## NiNbP2 (nickel niobium phosphide) (space group P63/mmc)
r²SCAN results
average volume per atom: 14.0 Å³ per atom
observed: NiNbP2 (Pnma): volume = 13.78 Å³/atom (diffraction)